KY(TeO₃)₂ [Pnma] by HSE06 -> formation enthalpy -1.91 eV/atom
BaVN₂(021) slab [Cmce], Ba-terminated, with N beneath, from the bulk band edges by HSE06 -> surface IP 2.71 eV
Mg₄GeTe₃S₂ [Cm] by r2SCAN -> formation enthalpy -0.96 eV/atom
L12 CrNi₃ by r2SCAN -> ρ 8.62 g/cm^3, E_compound − E_competing phases 22 meV/atom, cohesive energy (E_coh) 4.34 eV/atom, DOS at the Fermi level 1.03 per eV per atom
ZnCoP₂O₇ [P2₁/c] by r2SCAN+U (remark: without LO-TO splitting) -> top zone-centre optical mode 1228 cm⁻¹
Ra₃MnTa₂O₉ [P3̄m1] by r2SCAN+U -> volume 14.6 Å^3/atom
CaMgCu₂ [R3̄m] by r2SCAN -> PDOS(E_F) of calcium 3d orbitals per eV per atom of Ca 0.46, PDOS(E_F) of copper 3d orbitals per eV per atom of Cu 0.056
Li₃PS₄ [I4̄2m], in the Li₃PSe₄ lattice by TM -> calculated VBM–CBM gap 2.92 eV
Ni₂CuSn [Fm3̄m] by AM05 -> calculated VBM–CBM gap 0.00 eV
B2 ScAg [Pm3̄m] by PBEsol -> bulk modulus B 92 GPa
Zr6CoPd [I4/mmm] by r2SCAN -> average Bader charge of Zr 0.51 e, average Bader charge of Co -1.22 e, average Bader charge of Pd -1.70 e
Mg5Au2Zn [Pbam] by r2SCAN -> interband imaginary permittivity ε″ at 0.5 eV 147, interband imaginary permittivity ε″ at 0.75 eV 87, interband imaginary permittivity ε″ at 1 eV 56, interband imaginary permittivity ε″ at 1.25 eV 37, interband imaginary permittivity ε″ at 1.5 eV 22, interband imaginary permittivity ε″ at 2 eV 14
KNaFeSi₄O₁₀(001) slab [P1̄], O-terminated, with O and NaFe beneath, from the bulk band edges by r2SCAN+U -> surface EA 2.50 eV
Pd₇Se₂ (001) contact to CuAlS₂ (110) by r2SCAN+rVV10 with HSE06 band edges (remark: this method failed a lab check: a barrier's change between two metals on one substrate) -> electron injection barrier 1.97 eV, hole injection barrier 1.16 eV
Ca₃Co₂Ge₇ [Cmmm] by r2SCAN -> plasma frequency ω_p 3.64 eV, rms Fermi velocity ⟨v_F²⟩^(1/2) 4.40 ×10⁵ m/s, ρ·λ 17.3 ×10⁻¹⁶ Ω m², smallest intraband plasma frequency 2.07 eV, ħω_p (max) 4.22 eV, ρλ along the most favorable axis 12.6 ×10⁻¹⁶ Ω m²
AuInCr₄S₈ [F4̄3m] by r2SCAN -> root-mean-square displacement of Au along one axis at 0 K 0.042 Å, root-mean-square displacement of In along one axis at 0 K 0.038 Å, root-mean-square displacement of Cr along one axis at 0 K 0.041 Å, root-mean-square displacement of S along one axis at 0 K 0.048 Å
ZnCrF₆ [R3̄], ε_[0001] = -1.2%, uniaxial by PBEsol -> volume 12.1 Å^3/atom
Cd3BeTe4 [I-42m] by r2SCAN+rVV10 -> modulus of rigidity (G) 18 GPa, E-modulus 48 GPa
TiTaGe₂As₂ [P4mm] by r2SCAN -> PDOS(E_F) of titanium 3d orbitals per eV per atom of Ti 0.48, PDOS(E_F) of tantalum 5d orbitals per eV per atom of Ta 0.32, PDOS(E_F) of germanium 4s orbitals per eV per atom of Ge 0.010, PDOS(E_F) of germanium 4p orbitals per eV per atom of Ge 0.092, PDOS(E_F) of arsenic 4s orbitals per eV per atom of As 0.009, PDOS(E_F) of arsenic 4p orbitals per eV per atom of As 0.14
Zr₄SnN₂S [P6̄m2] by r2SCAN -> interband imaginary permittivity ε″ at 0.5 eV 39, interband imaginary permittivity ε″ at 0.75 eV 43, interband imaginary permittivity ε″ at 1 eV 34, interband imaginary permittivity ε″ at 1.25 eV 27, interband imaginary permittivity ε″ at 1.5 eV 21, interband imaginary permittivity ε″ at 2 eV 18
Mg(NH₃)₂Cl₂ [C2/m], hydrogen vacancy defect (VH), 8j, frac. coords. 0.19 0.4 0.86, atomic μ fixed by the host's decomposition phases by r2SCAN+rVV10 with HSE06 band edges (remark: The perfect crystal gains by a distortion that a defect or a carrier set off in another calculation, so it is probably unstable at 0 K, and these numbers are for the undistorted form) -> defect formation energy of the +1 charge state for E_F at the valence band edge 1.09 eV, defect formation energy of the 0 charge state for E_F at the valence band edge 2.20 eV, defect formation energy of the -1 charge state for E_F at the valence band edge 5.46 eV
Y₃CuGa₂ [Pnma] by r2SCAN -> per-atom electron population of the occupied Ga(4p) states 2.7, centre of gravity of the occupied Ga 4p states with respect to the Fermi energy -1.54 eV
SrGa₃Cr₉O₁₉ [P6₃/mmc] by r2SCAN+U -> Ga–O nearest-neighbor distance 1.83 Å, Cr–O nearest-neighbor distance 1.91 Å, Sr–O nearest-neighbor distance 2.76 Å
Ba₂In₃PaTe₆ [C2/m] by r2SCAN+rVV10 -> Pa–Te nearest-neighbor distance 3.01 Å, In–Te nearest-neighbor distance 3.26 Å, Ba–Te nearest-neighbor distance 3.44 Å
In₄As₂Se₉ [P31m] by r2SCAN+rVV10 -> bulk modulus B 37 GPa
TiRh4In2Ga [P4/mmm] by r2SCAN -> DOS within ~0.4 eV of E_F 0.508 states/eV per atom
monoclinic Y₄Al₂O₉, aluminum vacancy defect (VAl), on the 4e position, fractional coordinates 0.22, 0.18, 0.63 by r2SCAN with HSE06 band edges (remark: further charges may be stable) -> 0–0 transition energy for electron capture starting from charge state 0 3.54 eV, relaxation energy for electron capture in charge state 0 1.86 eV, mean phonon energy ħω for electron capture at q = 0 75 meV, classical activation energy for non-radiative electron capture by a centre of charge 0 0.38 eV, luminescence peak if a centre of charge 0 captures an electron radiatively 1.68 eV, emission FWHM at 300 K for electron capture in charge state 0 0.93 eV
Cs₂AgBiBr₆ double perovskite by revPBE+D3 -> C33 38.1 GPa, C44 7.5 GPa, C66 7.5 GPa [experimental value: C44 8.56 GPa (single crystal, inelastic X-ray scattering)]
Hf₄TiS₅Se₅ [P3m1], under biaxial strain of -1% in the (0001) plane by r2SCAN+D3(BJ) -> lattice strain perpendicular to the (0001) planes 0.437 %
Ca₃RhN₃ [Cmcm] by r2SCAN -> calculated VBM–CBM gap 0.00 eV
SnS₂ (0001) on a BaCO₃ (001) substrate by r2SCAN+rVV10 -> interface separation energy 0.24 J m⁻², smallest cross-interface atomic separation 3.18 Å, interface dipole 0.86 eV
Fe₂W₂O₉ [C2/c] by HSE06 -> volume 12.1 Å^3/atom